At the r2SCAN + spin-orbit coupling level, BeZnGe2As4 (space group I-4) (remark: The undoped crystal's own electrons and holes change the coefficient by 10 μV/K or more up to 10¹⁸ per cm³ at 900 K, and the second set's often at heavier doping and lower temperature too. Those values hang on the gap, and on giving electrons and holes the same relaxation time. r2SCAN usually makes a gap too narrow. HSE06 gives these bands a gap of 1.20 eV) shows a Seebeck tensor component S_aa at 600 K without doping of -169 μV/K, a Seebeck tensor component S_aa at 900 K without doping of -97 μV/K, an intrinsic Seebeck coefficient along the c axis at 600 K of -28 μV/K and an intrinsic Seebeck coefficient along the c axis at 900 K of 24 μV/K.
As measured, CaNiAl9 (P63/mmc) has a volume of 18.07 Å³/atom (diffraction). According to DFT-r2SCAN, hexagonal CaNiAl9 (space group No. 194) has a volume of 17.5 A^3/atom.
According to r2SCAN+rVV10, orthorhombic ZnBe2S3 (space group No. 36) has a ΔE_f of -1.14 eV/atom.
At the r2SCAN+rVV10 level, BaPdAs (space group P63/mmc) shows a volume of 25.8 A^3/atom.
At the r2SCAN shifted to the HSE06 gap level, triclinic Lu3CuO6 (space group No. 2) shows a computed optical absorption onset relative to E_g of 0.47 eV, a threshold energy for direct absorption of 10 per micrometer of 2.73 eV, a direct contribution to the absorption coefficient at 589 nm of 0.00 per μm and an ideal solar conversion efficiency of a 0.5 micron thick PV cell without phonon-assisted absorption of 11.5 %.
At the r2SCAN + spin-orbit coupling level, Ba3(PSe4)(PO4) (space group P-1) shows a thermopower S (undoped, best-conducting direction, 900 K) of -237 μV/K, a thermoelectric power of the undoped crystal along its second-best conducting axis at 900 K of -749 μV/K and an intrinsic S at T = 900 K along the principal axis with the smallest σ of 189 μV/K.
According to DFT-HSE06, ScSI (space group Pmmn) (on the r2SCAN+rVV10 structure) has a computed E_g (direct) of 2.74 eV.
According to DFT-r2SCAN, orthorhombic MnIr2Al8 (space group No. 71) has a magnitude of the spin contribution to the manganese magnetic moment in the presence of SOC of 2.59 μ_B.
According to DFT-HSE06, monoclinic Ca2In3GaTe8 (space group No. 6) has a lowest Γ-point phonon frequency excluding acoustic modes (imaginary reported as negative) of 24.28 1/cm.
At the DFT-HSE06 level, monoclinic NaLa2CsTe4 (space group No. 10) shows a lowest Γ-point phonon frequency excluding acoustic modes (imaginary reported as negative) of -26.61 1/cm.
According to r2SCAN+U, langasite Ba3Fe3NbSi2O14 (absolute temperature 300 K) has a median phonon mean free path for heat conduction of 24 nm, a κ-weighted median phonon speed of 2.5 km/s and a thermal-conductivity-weighted median phonon lifetime of 7.7 ps.
According to r2SCAN + spin-orbit coupling, electrons in the conduction band of trigonal Ca4Bi2O9 (space group No. 165) has a thermopower S with 1e+18 carriers/cm³ at 600 K of -502 μV/K, a thermopower S with 1e+19 carriers/cm³ at 600 K of -307 μV/K, a thermopower S with 1e+20 carriers/cm³ at 600 K of -131 μV/K and a thermopower S with 1e+21 carriers/cm³ at 600 K of -22 μV/K.
At the DFT-r2SCAN level, MnCo2 (space group P-3m1) shows a net magnetization of 2.37 T and a Fermi-level spin polarization of -50 %.
At the DFT-r2SCAN level, Sc3HfCu2 (space group P4/mmm) shows a magnetic moment per atom of 0.00 μB/atom.
At the DFT-r2SCAN level, monoclinic Sr3Al2P4 (space group No. 15) shows a specific isochoric heat capacity c_v at T = 298 K of 0.459 J/(g K).
At the DFT-PBEsol level, orthorhombic Sc2ZrN3 (space group No. 71) (under uniaxial strain of -1.5% in the [010] direction) shows a lowest Γ-point phonon frequency excluding acoustic modes (imaginary reported as negative) of 219.3 1/cm.